When CaRuF6 (space group R-3, No. 148) is calculated with r2SCAN, the electron DOS mass mde is 14 m_e, the NC (300 K) is 1.3e+21 cm⁻³, the splitting between the lowest CB and the next like-spin CB is 0.00 eV, the exchange splitting between the conduction band minima of the two spin channels is 1.81 eV, the effective mass of holes is 14 m_e and the valence-band density-of-states effective mass is 8.1 m_e.
We ran r2SCAN on BaSrAg2 (space group Fm-3m, No. 225) and found that its R at λ = 450 nm is 53 %, its R at λ = 550 nm is 33 %, its R at λ = 633 nm is 31 % and its R at λ = 650 nm is 30 %.
When Nb on Zr's site in BaZrO3 (space group I4/mcm) is calculated with HSE06, the (+/0) CTL above the VBM is 3.90 eV, the (+/0) CTL below the CBM is 0.80 eV, the (0/-) CTL above the VBM is 4.32 eV and the (0/-) CTL below the CBM is 0.38 eV.
When Y3MgFe8 (space group R3m, No. 160) is calculated with r2SCAN, the first-neighbor distance r(Fe–Fe) is 2.54 angstrom, the nearest-neighbour Y–Fe distance is 2.95 angstrom and the nearest-neighbour Mg–Fe distance is 2.98 angstrom.
When mobile electrons in Bi14Mo5O36 (space group C2, No. 5) is calculated with r2SCAN + SOC (remark: The electrons are so heavy that they may hop rather than move in bands, which the calculation assumes), the thermoelectric power (TEP) at 300 K with doping of 1e+18 per cubic centimetre is -638 μV K⁻¹, the thermoelectric power (TEP) at 300 K with doping of 1e+19 per cubic centimetre is -440 μV K⁻¹, the thermoelectric power (TEP) at 300 K with doping of 1e+20 per cubic centimetre is -249 μV K⁻¹ and the thermoelectric power (TEP) at 300 K with doping of 1e+21 per cubic centimetre is -82 μV K⁻¹.
When Fe3Al (space group I4/mmm, No. 139) is calculated with r2SCAN, the elastic stiffness C11 is 212 GPa, the elastic stiffness C12 is 110 GPa, the elastic stiffness C13 is 143 GPa, the elastic stiffness C33 is 163 GPa, the elastic stiffness C44 is 139 GPa and the elastic stiffness C66 is 51.2 GPa.
We ran r2SCAN on Mg2NiAu (space group Fm-3m, No. 225) and found that its enthalpy of formation is -0.36 eV per atom.
We ran r2SCAN on ScHf3Ir4 (space group Pmmm) and found that its density of states at the Fermi energy is 0.66 per eV per atom.
We ran HSE06 on monoclinic Co3Se4 and found that its largest principal hole effective mass is 0.73 m_e, its valence-band density-of-states effective mass is 0.43 m_e and its effective density of states in the valence band at 300 K is 7.2e+18 cm⁻³.
We ran rVV10 on In2BiSbS2 (space group Cm) (-2% uniaxial strain along [010]) and found that its cell volume per atom is 30.3 Å^3/atom.
When BaNiZnAl2 (space group I4mm, No. 107) is calculated with HSE06 (remark: without LO-TO splitting), the highest optical phonon frequency at Γ is 272 cm⁻¹.
When Ba5Si8O21 (space group C2/c, No. 15) (temperature: 300) is calculated with PET-MAD, anharmonic (SCPH), at 300 K, on a structure that the potential relaxed and DFT didn't, the MLIP-based SCPH volume V at T = 300 K is 15.93 Å^3/atom. When Ba5Si8O21 (C2/c) is measured, the volume is 15.52 Å³/atom (diffraction).
When Ca2MnN3 (space group Cmce, No. 64) is calculated with r2SCAN, the largest atom-resolved magnetic moment is 1.27 Bohr magnetons, the μ0M is 0.00 T and the energy advantage of parallel spin alignment over the best alternative arrangement is -36 meV per magnetic atom.
When C9H9ClO3 (space group P21, No. 4) is calculated with r2SCAN+rVV10, the elastic stiffness C11 is 14.9 GPa, the elastic stiffness C12 is 6.4 GPa, the elastic stiffness C13 is 11.3 GPa, the elastic stiffness C22 is 20.3 GPa, the elastic stiffness C23 is 8.3 GPa and the elastic stiffness C33 is 25.1 GPa.
We ran r2SCAN+U on FeSbO4 (space group I41md) and found that its largest altermagnetic splitting between spin-up and spin-down bands is 0.59 eV, its average altermagnetic spin splitting is 0.126 eV and its energy of the lowest non-altermagnetic order relative to the lowest altermagnetic order is 14.1 meV per magnetic atom.
When HfO2 (space group Pca21) is calculated with r2SCAN, the enthalpy of formation is -3.78 eV per atom. Experiment gives HfO2 (phase not stated) a formation enthalpy of -1113 kJ/mol (298 K).
We ran r2SCAN on Sc4In3Ga (space group P4/mmm, No. 123) and found that its CIELAB lightness L* is 75, its CIE 1976 a* coordinate is 0.00, its colour coordinate b* is -2 and its CIE 1976 a,b chroma is 3.
We ran r2SCAN on BaNd2In2O7 (space group P42/mnm, No. 136) and found that its √⟨u_c²⟩ of O at 298 K is 0.095 angstrom and its root-mean-square displacement of oxygen perpendicular to the c axis at 298 K is 0.092 angstrom.
When Re at the Ir position in A15 Ti3Ir (1 out of 8) is calculated with HSE12, the near-Fermi-level density of states (DOS, window half-width ≈ 0.4 eV) is 0.768 states/eV per atom.
When Zr3C2 (space group C2/m) is calculated with r2SCAN, the volume-normalized absorption cross section of a small nanosphere in water (400–700 nm) is 16 μm²/μm³ and the volume-normalized absorption cross section of a small nanosphere in water (700–1350 nm) is 6.7 μm²/μm³.
When TmCoSi2 (space group Cmcm, No. 63) is calculated with r2SCAN, the volume-normalized absorption cross section of a small nanosphere in water (400–700 nm) is 17 μm²/μm³ and the volume-normalized absorption cross section of a small nanosphere in water (700–1350 nm) is 7.7 μm²/μm³.
We ran HSE06 + SOC on mobile electrons in 1T-ZrS2 and found that its thermoelectric power (TEP) at 600 K with doping of 1e+18 per cubic centimetre is -704 μV K⁻¹, its thermoelectric power (TEP) at 600 K with doping of 1e+19 per cubic centimetre is -506 μV K⁻¹, its thermoelectric power (TEP) at 600 K with doping of 1e+20 per cubic centimetre is -311 μV K⁻¹ and its thermoelectric power (TEP) at 600 K with doping of 1e+21 per cubic centimetre is -140 μV K⁻¹.
When Mo2NCl8 (space group P2/c, No. 13) is calculated with r2SCAN+U+rVV10, the n(Mo 4d) per atom summed over filled states is 3.9, the occupied Mo 4d band center relative to the valence band maximum is -3.80 eV, the n(N 2p) per atom summed over filled states is 3.5, the occupied N 2p band center relative to the valence band maximum is -3.34 eV, the n(Cl 3p) per atom summed over filled states is 5.3 and the occupied Cl 3p band center relative to the valence band maximum is -2.33 eV.
We ran r2SCAN+rVV10 on Ba5Ag2N (space group Fmmm, No. 69) and found that its bare plasma frequency ωpl is 2.23 eV, its square root of the mean-square Fermi velocity is 3.25 ×10⁵ m/s, its λ × ρ0 is 34.2 ×10⁻¹⁶ Ω m², its lowest plasma frequency ωp is 1.73 eV, its largest principal plasma frequency is 2.86 eV and its resistivity scaling figure of merit ρλ for the best axis is 21.6 ×10⁻¹⁶ Ω m².
When Hf6N5 (space group C2/m, No. 12) is calculated with r2SCAN, the worst-axis resistivity scaling figure of merit ρ0 × λ is 19.3 ×10⁻¹⁶ Ω m².
We ran r2SCAN with HSE06 band edges on a Cu vacancy in Cu2CdSiSeS3 (space group Cm, No. 8) (growth conditions giving the lowest defect formation energy) and found that its formation energy E_f of the defect with charge 0 for a Fermi level at the top of the valence band is 1.19 eV and its formation energy E_f of the defect with charge -1 for a Fermi level at the top of the valence band is 1.31 eV.
When Cs2RbNpBr6 (space group P21/c) is calculated with r2SCAN+U, the enthalpy of formation is -2.04 eV per atom.
When Y4PtIn3 (space group P4/mmm, No. 123) is calculated with r2SCAN, the free-carrier plasma energy without interband screening is 3.94 eV, the lowest principal unscreened plasma frequency is 3.11 eV, the position of the lowest plasmon resonance is 12.07 eV, the total solar absorptance of an opaque surface is 42 %, the VLT (10 nm film) is 24 % and the width of the energy range where the principal components of Re ε differ in sign is 0.00 eV.
When TiFe6Ge6 (space group P6/mmm, No. 191) is calculated with r2SCAN, the elastic stiffness C11 is 273 GPa, the elastic stiffness C12 is 78.3 GPa, the elastic stiffness C13 is 68.6 GPa, the elastic stiffness C33 is 301 GPa and the elastic stiffness C44 is 73.3 GPa.
When La3IrNi2Pb3 (space group P-62m, No. 189) is calculated with HSE06, the near-Fermi-level density of states (DOS, window half-width ≈ 0.2 eV) is 0.313 states/eV per atom.
When YP3O9 (space group C2221, No. 20) is calculated with r2SCAN shifted to the HSE06 gap, the long-wavelength limit of the optical refractive index n∞ is 1.62, the clamped-ion dielectric permittivity ε(∞) is 2.63, the real part of the complex refractive index at 589 nm is 1.63, the long-wavelength birefringence is 0.029, the optical anisotropy Δn (589 nm) is 0.031 and the Abbe number is 77.
We ran PET-MAD-S 1.6 (machine-learned potential) on a neutral Pt vacancy (site 2 of 4) in SrPt4ZnSb (space group P-1, No. 2) (42-site supercell, all Δμ = 0 relative to the elemental phases) and found that its defect formation energy is 1.72 eV.